First-principles data

Within r²SCAN, orthorhombic YAgSeS in Cmm2 (at T = 300 K) is found to have a phonon thermal conductivity of 1.6 W/(m·K), an isotope-pure lattice thermal conductivity (LTC) of 1.6 W/(m·K), a lattice thermal conductivity κ$_L$ for 100 nm grains of 1.2 W/(m·K), a thermal diffusivity α (lattice only) of 0.96 mm²/s, a constant-volume heat capacity of 1.70 MJ/(m³ K) and a heat-capacity-weighted anharmonic phonon linewidth as a percentage of frequency of 4.1.

Within r2SCAN+rVV10, orthorhombic calcium bismuth arsenide Ca$_3$BiAs in Pmmn (at T = 300 K) is found to have a lattice thermal conductivity along the a axis of 1.0 W/(m·K), a phonon thermal conductivity along b of 1.0 W/(m·K) and a κ$_{lat}$ (c axis) of 0.67 W/(m·K).

tetragonal intermetallic Hf$_2$Ni$_2$InBi in I$\bar{4}$2d (at T = 600 K) was studied in r²SCAN, where its lattice thermal conductivity along the a axis equals 6.3 W/(m·K), its phonon thermal conductivity along b equals 6.3 W/(m·K) and its κ$_{lat}$ (c axis) equals 5.8 W/(m·K).

Within r²SCAN, triclinic Y$_2$GeO$_4$(CO$_3$) in P$\bar{1}$ (at T = 300 K) is found to have a phonon thermal conductivity of 3.5 W/(m·K), an isotope-pure lattice thermal conductivity (LTC) of 3.6 W/(m·K), a lattice thermal conductivity κ$_L$ for 100 nm grains of 2.7 W/(m·K), a thermal diffusivity α (lattice only) of 1.5 mm²/s, a constant-volume heat capacity of 2.40 MJ/(m³ K) and a heat-capacity-weighted anharmonic phonon linewidth as a percentage of frequency of 2.0.

trigonal copper scandium indium oxide Cu$_2$ScInO$_4$ in P$\bar{3}$m1 (at T = 300 K) was studied in r²SCAN, where its phonon thermal conductivity equals 23 W/(m·K), its isotope-pure lattice thermal conductivity (LTC) equals 24 W/(m·K), its lattice thermal conductivity κ$_L$ for 100 nm grains equals 11 W/(m·K), its thermal diffusivity α (lattice only) equals 9.2 mm²/s, its constant-volume heat capacity equals 2.50 MJ/(m³ K) and its heat-capacity-weighted anharmonic phonon linewidth as a percentage of frequency equals 1.2.

Within r²SCAN, monoclinic strontium palladium iridium oxide Sr$_2$PdIrO$_6$ in C2/m (at T = 600 K) is found to have a phonon thermal conductivity of 3.2 W/(m·K), an isotope-pure lattice thermal conductivity (LTC) of 3.2 W/(m·K), a lattice thermal conductivity κ$_L$ for 100 nm grains of 2.4 W/(m·K), a thermal diffusivity α (lattice only) of 1.1 mm²/s, a constant-volume heat capacity of 2.87 MJ/(m³ K) and a heat-capacity-weighted anharmonic phonon linewidth as a percentage of frequency of 4.8.

SiTe2 in I-42d (at 300 K) was studied in r2SCAN+rVV10, where its lattice thermal conductivity along the a axis equals 2.9 W/(m·K), its phonon thermal conductivity along b equals 2.9 W/(m·K) and its κ$_{lat}$ (c axis) equals 3.7 W/(m·K).

Within r2SCAN+U, monoclinic CoMn(PO$_4$)$_2$ in P2$_1$/m (at T = 300 K) is found to have a lattice thermal conductivity along the a axis of 5.9 W/(m·K), a phonon thermal conductivity along b of 6.4 W/(m·K) and a κ$_{lat}$ (c axis) of 5.4 W/(m·K).

monoclinic potassium cadmium oxide K$_2$Cd$_2$O$_3$ in P2$_1$/c (at T = 300 K) was studied in r²SCAN, where its phonon thermal conductivity equals 1.0 W/(m·K), its isotope-pure lattice thermal conductivity (LTC) equals 1.0 W/(m·K), its lattice thermal conductivity κ$_L$ for 100 nm grains equals 0.96 W/(m·K), its thermal diffusivity α (lattice only) equals 0.49 mm²/s, its constant-volume heat capacity equals 2.04 MJ/(m³ K) and its heat-capacity-weighted anharmonic phonon linewidth as a percentage of frequency equals 7.6.

Within r2SCAN+rVV10, orthorhombic silver aluminum telluride AgAlTe$_2$ in Pmn2$_1$ (at T = 300 K) is found to have a phonon thermal conductivity of 1.1 W/(m·K), an isotope-pure lattice thermal conductivity (LTC) of 1.1 W/(m·K), a lattice thermal conductivity κ$_L$ for 100 nm grains of 0.77 W/(m·K), a thermal diffusivity α (lattice only) of 0.87 mm²/s, a constant-volume heat capacity of 1.29 MJ/(m³ K) and a heat-capacity-weighted anharmonic phonon linewidth as a percentage of frequency of 5.0.

cubic K$_3$SbSe$_3$ in P2$_1$3 (at T = 300 K) was studied in r2SCAN+rVV10, where its phonon thermal conductivity equals 0.41 W/(m·K), its isotope-pure lattice thermal conductivity (LTC) equals 0.42 W/(m·K), its lattice thermal conductivity κ$_L$ for 100 nm grains equals 0.37 W/(m·K), its thermal diffusivity α (lattice only) equals 0.34 mm²/s, its constant-volume heat capacity equals 1.23 MJ/(m³ K) and its heat-capacity-weighted anharmonic phonon linewidth as a percentage of frequency equals 4.5.

Within r2SCAN+rVV10, ThOTe in P4/nmm (at 600 K) is found to have a lattice thermal conductivity along the a axis of 3.3 W/(m·K), a phonon thermal conductivity along b of 3.3 W/(m·K) and a κ$_{lat}$ (c axis) of 1.2 W/(m·K).

rhombohedral rubidium manganese uranium oxide Rb$_2$MnU$_3$O$_{11}$ in R$\bar{3}$c (at T = 300 K) was studied in r2SCAN+U, where its lattice thermal conductivity along the a axis equals 2.2 W/(m·K), its phonon thermal conductivity along b equals 2.2 W/(m·K) and its κ$_{lat}$ (c axis) equals 2.4 W/(m·K).

rhombohedral copper magnesium chromium sulfide Cu$_2$MgCr$_4$S$_8$ in R$\bar{3}$m (at T = 600 K) was studied in r²SCAN, where its lattice thermal conductivity along the a axis equals 1.4 W/(m·K), its phonon thermal conductivity along b equals 1.4 W/(m·K) and its κ$_{lat}$ (c axis) equals 1.4 W/(m·K).

Within r²SCAN, trigonal CaSbAsO$_6$ in P$\bar{3}$1c (at T = 300 K) is found to have a lattice thermal conductivity along the a axis of 15 W/(m·K), a phonon thermal conductivity along b of 15 W/(m·K) and a κ$_{lat}$ (c axis) of 5.5 W/(m·K).

Within r2SCAN+rVV10, tetragonal rubidium calcium arsenide RbCaAs in P4/nmm (at T = 600 K) is found to have a lattice thermal conductivity along the a axis of 1.1 W/(m·K), a phonon thermal conductivity along b of 1.1 W/(m·K) and a κ$_{lat}$ (c axis) of 0.50 W/(m·K).

orthorhombic zinc manganese chromium sulfide ZnMnCrS$_4$ in Imma (at T = 300 K) was studied in r²SCAN (remark: metallic, and in good metals electrons carry most of the heat; the lattice part leaves out scattering by electrons, so may be too high), where its lattice thermal conductivity along the a axis equals 9.0 W/(m·K), its phonon thermal conductivity along b equals 11 W/(m·K) and its κ$_{lat}$ (c axis) equals 9.4 W/(m·K).

rhombohedral iron chromium fluoride FeCrF$_6$ in R$\bar{3}$ (at T = 600 K) was studied in r2SCAN+U, where its lattice thermal conductivity along the a axis equals 4.2 W/(m·K), its phonon thermal conductivity along b equals 4.2 W/(m·K) and its κ$_{lat}$ (c axis) equals 6.2 W/(m·K).

Within r2SCAN+rVV10, rhombohedral potassium erbium sulfide KErS$_2$ in R$\bar{3}$m (at T = 600 K) is found to have a phonon thermal conductivity of 2.5 W/(m·K), an isotope-pure lattice thermal conductivity (LTC) of 2.6 W/(m·K), a lattice thermal conductivity κ$_L$ for 100 nm grains of 2.0 W/(m·K), a thermal diffusivity α (lattice only) of 1.6 mm²/s, a constant-volume heat capacity of 1.64 MJ/(m³ K) and a heat-capacity-weighted anharmonic phonon linewidth as a percentage of frequency of 3.3.

ZnAs in P-1 (at 300 K) was studied in r²SCAN (remark: metallic, and in good metals electrons carry most of the heat; the lattice part leaves out scattering by electrons, so may be too high), where its lattice thermal conductivity along the a axis equals 5.7 W/(m·K), its phonon thermal conductivity along b equals 4.9 W/(m·K) and its κ$_{lat}$ (c axis) equals 2.5 W/(m·K). When ZnAs (Pbca) is measured, the thermal conductivity is 2 W/(m K) (295 K, total conductivity measured at 2-400 K).

Within r2SCAN+rVV10, trigonal BiSiTe$_3$ in P$\bar{3}$1m (at T = 300 K) is found to have a lattice thermal conductivity along the a axis of 3.0 W/(m·K), a phonon thermal conductivity along b of 3.0 W/(m·K) and a κ$_{lat}$ (c axis) of 0.94 W/(m·K). When BiSiTe3 (R-3) is measured, the thermal conductivity is 0.84 W/(m K) (single crystal, 320 K, less the electrons' part).

Within r2SCAN+rVV10, CaMg5Bi4 in P-3m1 (at 300 K) is found to have a lattice thermal conductivity along the a axis of 1.4 W/(m·K), a phonon thermal conductivity along b of 1.4 W/(m·K) and a κ$_{lat}$ (c axis) of 1.6 W/(m·K).

Within r2SCAN+rVV10, orthorhombic Cu$_3$TaTe$_2$Se$_2$ in Cmm2 (at T = 600 K) is found to have a phonon thermal conductivity of 2.3 W/(m·K), an isotope-pure lattice thermal conductivity (LTC) of 2.3 W/(m·K), a lattice thermal conductivity κ$_L$ for 100 nm grains of 1.5 W/(m·K), a thermal diffusivity α (lattice only) of 1.3 mm²/s, a constant-volume heat capacity of 1.71 MJ/(m³ K) and a heat-capacity-weighted anharmonic phonon linewidth as a percentage of frequency of 4.0.

Within r2SCAN+rVV10, WSeS in P-3m1 (at 300 K) is found to have a phonon thermal conductivity of 55 W/(m·K), an isotope-pure lattice thermal conductivity (LTC) of 59 W/(m·K), a lattice thermal conductivity κ$_L$ for 100 nm grains of 19 W/(m·K), a thermal diffusivity α (lattice only) of 29 mm²/s, a constant-volume heat capacity of 1.90 MJ/(m³ K) and a heat-capacity-weighted anharmonic phonon linewidth as a percentage of frequency of 0.18.